First-principles data

| Compound | Space group | experiment | Method | Remark | Length of lattice vector b [Å] |
|---|---|---|---|---|---|
| SO2 | Aea2 | a = 6.07, b = 5.94, c = 6.14 Å (143 K, diffraction, on the paper's own axes) | r2SCAN+D3(BJ) | doubtful | 5.779 |